Computed values

Within BEEF-vdW, MgNi3Sc4 (space group Im-3m) is found to have a density of states within about 0.4 eV of the Fermi energy of 0.747 states/eV per atom, a GH of 45.04 GPa, an E_Hill of 114.7 GPa, a max. Γ phonon freq. (computed cell) of 368.8 cm-1, a ΔE_mix vs. Pm-3m MgSc and Pm-3m NiSc of 92.41 meV atom⁻¹ and a polycrystalline Poisson's ratio ν (Hill average) of 0.274.
AgGa2Sc (space group P4/mmm) was studied in r2SCAN meta-GGA, where its mean atomic volume equals 17.5 Å3/atom.
Cr2Mn2Ir3Pt (space group P-4m2) was studied in r2SCAN meta-GGA, where its bulk elastic modulus equals 202 GPa.
Within r2SCAN meta-GGA, Ge7Sc3 (space group Cmmm) is found to have a mean atomic volume of 18.1 Å3/atom.
CrK2N4W (space group P1) was studied in HSE06 hybrid DFT, where its calculated smallest direct band-gap energy Eg,dir equals 1.88 eV and its calculated band-gap energy (incl. SOC) equals 1.55 eV.
Sc6RhAu5 (space group Cmmm) was studied in r2SCAN meta-GGA, where its bulk elastic modulus equals 119 GPa.
Within AFQMC on cohesion (with the RPA's size correction), Li2AlBO4 (space group I-4) is found to have a cohesive energy from auxiliary-field quantum Monte Carlo of 5.77 eV/atom and a relative correlation contribution to the cohesive energy of 29 %.
C5Sn3 (space group P-43m) was studied in HSE06 hybrid DFT, where its density of states within about 0.4 eV of the Fermi energy equals 0.137 states/eV per atom.
amorphous Si76B24 oxynitride with 76% N was studied in r2SCAN+rVV10 (remark: a learned potential made the glass), where its harmonic vibrational heat capacity per unit mass at 500 K equals 1.01 J/(g K) and its harmonic vibrational heat capacity per unit mass at 600 K equals 1.09 J/(g K).
Within r2SCAN meta-GGA, CaIrN (space group P42/mmc) is found to have a dNN(Ir–N) of 1.86 Å and a dNN(Ca–N) of 2.59 Å.
Ag3O4P (space group Pmn21) was studied in r2SCAN meta-GGA (remark: signs depend on the cell's orientation), where its piezoelectric coefficient d15 equals 5.6 pC/N, its piezoelectric coefficient d24 equals 67.5 pC/N, its piezoelectric coefficient d31 equals 6.5 pC/N, its piezoelectric coefficient d32 equals 11.8 pC/N and its piezoelectric coefficient d33 equals -17.1 pC/N.
C4Ge4PbSi6Sn (space group Amm2) was studied in r2SCAN meta-GGA, where its mean atomic volume equals 16.8 Å3/atom.
Within r2SCAN meta-GGA, GaN2SZr4 (space group P-6m2) is found to have an absorptive part of the interband relative permittivity at 3 eV of 12 and an absorptive part of the interband relative permittivity at 5 eV of 6.7.
Within PET-OMat-S (machine-learned potential), Si3C (space group C2/m) is found to have a lowest Γ-point phonon frequency excluding acoustic modes (imaginary reported as negative) of 92.18 cm-1.
Within r2SCAN meta-GGA, wolframite-type GaNbO4 (T = 600 K) is found to have a phonon frequency below which 50% of the heat is carried for a grain size of 100 nm of 105 cm-1 and a phonon frequency below which 90% of the heat is carried for a grain size of 100 nm of 369 cm-1.
B2 AlNi (space group Pm-3m) was studied in r2SCAN meta-GGA, where its bulk elastic modulus equals 178 GPa. In experiments on it, the bulk modulus is 158 GPa.
Within r2SCAN meta-GGA, BaRuIrSi2 (space group I-4m2) is found to have an electronic DOS at the Fermi energy of 0.33 per eV per atom.
Silicon at the boron position in BLa3N2O3 (space group Pnma) (in the growth environment that most promotes this defect) was studied in r2SCAN with HSE06 band edges, where its defect formation energy ΔHD,q (q = +1, EF = EV) equals -0.16 eV.
TiMoCN (space group P63mc) was studied in HISS, where its largest atomic spin magnetic moment equals 0.558 μ_B.
Within r2SCAN+rVV10, Li(100) on a TiAl3(001) substrate is found to have a W_sep of 2.01 J/m², a minimum atom–atom distance between film and substrate of 2.70 Å and a work function difference (Li minus TiAl3) of -1.15 eV.
Holes in Ag2SiSe3 (space group P21/c) was studied in HSE06 + SOC, where its absolute Seebeck coefficient S(T = 600 K) at doping level N = 1e+18 cm⁻³ equals 690 uV/K, its absolute Seebeck coefficient S(T = 600 K) at doping level N = 1e+19 cm⁻³ equals 492 uV/K, its absolute Seebeck coefficient S(T = 600 K) at doping level N = 1e+20 cm⁻³ equals 296 uV/K and its absolute Seebeck coefficient S(T = 600 K) at doping level N = 1e+21 cm⁻³ equals 115 uV/K.
F-43m InP(111)A on F-43m AlSb(111)B, fit 3 was studied in r2SCAN+rVV10 with dielectric-dependent hybrid r2SCAN band edges (remark: not checked against measurements), where its VBM of InP relative to AlSb equals -0.61 eV and its CBM of InP relative to AlSb equals -0.75 eV.
Within r2SCAN+rVV10, C21H14O2S (space group P21) is found to have a me* (DOS) of 13 m₀, an effective density of states in the conduction band at 300 K of 1.1e+21 per cm³, a gap to the next-higher conduction band of 0.00 eV, a mh of 10 m₀, a mdh* of 6.6 m₀ and a valence band effective density of states Nv at 300 K of 4.2e+20 per cm³.
Within r2SCAN meta-GGA, BaSr2LaIr (space group P4/mmm) is found to have a Sr-site Vzz of -10.4 ×10²¹ V/m², a size of the Sr NMR quadrupolar coupling CQ of 76.9 MHz, a highest NQR transition frequency for Sr of 12.8 MHz and a La-site Vzz of -8.81 ×10²¹ V/m².
Within r2SCAN + SOC, electrons in GaLa2N3 (space group C2/c) is found to have a maximum power factor per unit relaxation time (PF/τ) at 300 K of 9.7 ×10¹⁰ W/(m K² s), a maximum power factor per unit relaxation time (PF/τ) at 600 K of 26 ×10¹⁰ W/(m K² s) and a maximum power factor per unit relaxation time (PF/τ) at 900 K of 40 ×10¹⁰ W/(m K² s).
Within HSE06 hybrid DFT, K2NpS3 (space group C2/m) is found to have a calculated Eg of 2.61 eV.
Within HSE06 + SOC, electrons in KF (space group Fm-3m) is found to have an absolute Seebeck coefficient S(T = 900 K) at doping level N = 1e+18 cm⁻³ of -558 uV/K, an absolute Seebeck coefficient S(T = 900 K) at doping level N = 1e+19 cm⁻³ of -361 uV/K and an absolute Seebeck coefficient S(T = 900 K) at doping level N = 1e+20 cm⁻³ of -175 uV/K.
The complex formed by a hydrogen interstitial and the silicon vacancy in sinoite (N2OSi2) was studied in HSE06 hybrid DFT, where its μ_spin(q = -2) equals 1 μ_B.
As4S3Se2 (space group C2/c) was studied in r2SCAN+rVV10, where its dNN(As–S) equals 2.28 Å and its dNN(As–Se) equals 2.36 Å.
Pd3TeSe5 (space group R3) was studied in DFT-LDA, where its density of states within about 0.2 eV of the Fermi energy equals 0.437 states/eV per atom.
LiCeSbO (space group P4/nmm) was studied in r2SCAN meta-GGA, where its ΔHf equals -2.04 eV/atom.
Within r2SCAN+D3(BJ), SSeTi (space group P-4m2) is found to have a GH of 12.04 GPa, an E_Hill of 30.90 GPa, an elastic stiffness coefficient c11 of 66.20 GPa, an elastic stiffness coefficient c12 of 9.00 GPa and an elastic stiffness coefficient c13 of 12.50 GPa.